Calculated properties

| Crystal | Symmetry | Case | Method | Remark | Result | observed |
|---|---|---|---|---|---|---|
| SnCaTeO₆ | P3̄1c | free holes | HSE06 + SOC | The holes are so heavy that they may hop rather than move in bands, which the calculation assumes | highest power factor over relaxation time (300 K) 11 ×10¹⁰ W/(m K² s) | - |
| TlCl | Pm-3m | - | r2SCAN-L | - | TO phonon at Γ 48.8 cm⁻¹ | zone-centre TO phonon = 64 cm⁻¹ (far-infrared spectroscopy) |
| K₃MoOS₄H | Pmn2₁ | - | r2SCAN+rVV10 | - | rms displacement along one axis at 0 K (K) 0.066 Å; rms displacement along one axis at 0 K (Mo) 0.042 Å; rms displacement along one axis at 0 K (O) 0.070 Å; rms displacement along one axis at 0 K (H) 0.182 Å; rms displacement along one axis at 0 K (S) 0.065 Å | - |
| Cr2N | P-31m | - | r2SCAN+D3 | - | spin moment of Cr 1.93 μB | - |
| Ga₃Al₃N₅As | P3m1 | - | SevenNet-0 (machine-learned potential) | - | volume 13.1 Å³ per atom | - |
| Au₂O₃ (gold(III) oxide) | Fdd2 | - | DFT (r2SCAN) | - | mean longitudinal polar phonon 65 meV | - |
| WRh₂O₆ | P4₂/mnm | temperature: 300 | Boltzmann equation in the hybrid HSE06 | - | mean lattice thermal conductivity at 300 K by the Boltzmann equation in HSE06 20.70 W/(m K); lattice thermal conductivity in its worst direction at 300 K by the Boltzmann equation in HSE06 16.48 W/(m K); ratio of the best direction's lattice thermal conductivity to the worst's at 300 K by the Boltzmann equation in HSE06 1.38; mean width of the phonons, as a share of their frequency, at 300 K by the Boltzmann equation in HSE06 1.00 %; share of the lattice thermal conductivity that is tunnelling between modes at 300 K by the Boltzmann equation in HSE06 2.00 % | - |
| MgGaAlO4 | P4122 | at 600 K | DFT (r2SCAN) | - | median free path (heat carriers) 60 nm; median speed (heat carriers) 5.0 km/s; median lifetime (heat carriers) 11 ps | - |
| CrLaSrO₄ | I4mm | - | r2SCAN+U and HSE06 | - | strongest infrared line 357 cm-1; strongest infrared line's intensity 1729 km/mol; total infrared intensity 6250 km/mol; highest polar longitudinal frequency 744 cm-1 | - |
| ordered Mg₀.₂Zn₀.₈Te | I4̄ | temperature: 900, bands: hse06, carriers: electrons, doping: 19 | perturbation theory (r2SCAN) | - | electronic permittivity, as AMSET was given it 7.1 | - |
| RuMoNb₁₄ | Cmmm | - | DFT (r2SCAN) | - | unscreened plasma energy of free electrons 6.10 eV; least unscreened plasma energy over polarisations 5.09 eV; lowest plasmon 10.75 eV; plasmonic quality −ε1/ε2 at 633 nm 0.21; sunlight absorbed by an opaque piece 31 %; daylight through a 10 nm film 17 % | - |
| NaSn2(PO4)3 | R-3c | - | DFT (r2SCAN) | - | shear modulus 58.9 GPa; Young's modulus 151 GPa; Poisson ratio 0.28; density 3.75 g/cm³; hydrostatic bulk modulus 111 GPa; universal anisotropy index 0.31 | - |
| Sn₂Au | Fm3̄m | - | DFT (LDA) | - | density of states within about 0.2 eV of the Fermi level 0.531 states/eV per atom | - |
| CdSnO₃ (cadmium metastannate) | Pnma | - | DFT (r2SCAN) | - | mean Bader basin volume (Cd) 13.9 Å³; mean Bader basin volume (Sn) 9.7 Å³; mean Bader basin volume (O) 12.3 Å³ | - |
| Ga₃Zn₃Pd₂Rh | P6̄2m | - | DFT (r2SCAN) | - | mean Bader basin volume (Rh) 17.8 Å³; mean Bader basin volume (Pd) 18.0 Å³; mean Bader basin volume (Zn) 12.6 Å³; mean Bader basin volume (Ga) 13.5 Å³ | - |
| C₇H₆F₂ | P2₁/c | - | r2SCAN+rVV10 | - | energy above hull 193 meV/atom; cohesive energy 4.99 eV/atom; density 1.51 g/cm³ | - |
| Pb₂Sb₂S₃Po₂ | P3̄m1 | - | DFT (LDA) | - | calculated band gap 0.00 eV | - |
| Zn₂Ir₇Sr₃ | R3̄m | - | DFT (r2SCAN) | - | field gradient Vzz (Zn) -9.25 ×10²¹ V/m²; field gradient's asymmetry (Zn) 0.00; quadrupole coupling size (Zn) 27.3 MHz; highest NQR line (Zn) 8.18 MHz | - |
| CdAg₂GeTe₃Se | Cm | vacant selenium site (Va(Se)), at the chemical potential limit most favorable to the defect | r2SCAN+rVV10 with HSE06 band edges | further charges may be stable | formation energy with Fermi level at valence band top (charge 0) 1.65 eV | - |
| GaZnZr₄N₂ | P6̄m2 | - | DFT (r2SCAN) | - | field gradient Vzz (Zn) -11.0 ×10²¹ V/m²; field gradient's asymmetry (Zn) 0.00; quadrupole coupling size (Zn) 32.3 MHz; highest NQR line (Zn) 9.69 MHz; field gradient Vzz (Ga) -16.4 ×10²¹ V/m²; field gradient's asymmetry (Ga) 0.00 | - |
| Pt₃BaAs(110) surface | Cmcm | thickness t = 10.9 Å | DFT-PBEsol | - | density of states within about 0.2 eV of the Fermi level 0.408 states/eV per atom | - |
| TaMgSrBaO₆ | F4̄3m | - | DFT (r2SCAN) | - | unscreened plasma energy of free electrons 1.80 eV; lowest plasmon 1.25 eV; width of clear window above plasmon 3.99 eV; sunlight absorbed by an opaque piece 81 %; daylight through a 10 nm film 98 %; mean interband ε2 from 800 to 2500 nm 2.0 | - |
| GaCu₂Y₂ | Immm | - | DFT (r2SCAN) | - | mean Bader basin volume (Y) 16.9 Å³; mean Bader basin volume (Cu) 20.2 Å³; mean Bader basin volume (Ga) 23.6 Å³ | - |
| NbSr₂N₃ | C2/c | vacant nitrogen site (Va(N)), frac. coords [0.17, 0.34, 0.37], Wyckoff symbol 8f | r2SCAN with HSE06 band edges | further charges may be stable | zero phonon line (electron capture at charge +2) 2.18 eV; relaxation energy (electron capture at charge +2) 0.45 eV; mean phonon energy (electron capture at charge +2) 47 meV; lower bound on the Huang Rhys factor (electron capture at charge +2) 9.5; classical barrier to nonradiative capture (electron capture at charge +2) 1.65 eV; emission peak if radiative (electron capture at charge +2) 1.73 eV | - |
| Ni₃V₃Nb₆C₂ | Imm2 | - | DFT (r2SCAN) | - | states at the Fermi level 0.60 per eV per atom | - |
| double perovskite ScBa₂SbO₆ | - | - | DFT (r2SCAN) | - | calculated band gap 4.19 eV | band gap = 4.2 eV (powder, diffuse reflectance) |
| CuFeS4 | P2/m | - | DFT (r2SCAN) | - | formation energy -0.30 eV per atom | - |
| Li₃As (lithium arsenide) | P6₃/mmc | free holes | r2SCAN + SOC | The undoped crystal's own electrons and holes change the coefficient by 10 μV/K or more up to 10¹⁸ per cm³ at 900 K, and the second set's often at heavier doping and lower temperature too. Those values hang on the gap, and on giving electrons and holes the same relaxation time. r2SCAN usually makes a gap too narrow. HSE06 gives these bands a gap of 1.08 eV | Seebeck coefficient at 300 K (doping 1e+18 per cm³) 457 μV/K; Seebeck coefficient at 300 K (doping 1e+19 per cm³) 266 μV/K; Seebeck coefficient at 300 K (doping 1e+20 per cm³) 120 μV/K; Seebeck coefficient at 300 K (doping 1e+21 per cm³) 48 μV/K | - |
| CaTiTeO6 | P21/c | - | DFT (r2SCAN) | - | magnetic moment 0.00 μB per atom | - |
| GaBr₂F | Pnna | - | r2SCAN+rVV10 | - | volume 28.4 Å³ per atom | - |
| Fr2RbYCl6 | Fm-3m | - | r2SCAN+rVV10 | - | energy above hull 20 meV/atom; density 3.80 g/cm³; formation energy with spin-orbit coupling -2.503 eV/atom | - |
| LiCdAl3P4 | P-43m | - | DFT (r2SCAN) | - | shear modulus 45 GPa; Young's modulus 113 GPa | - |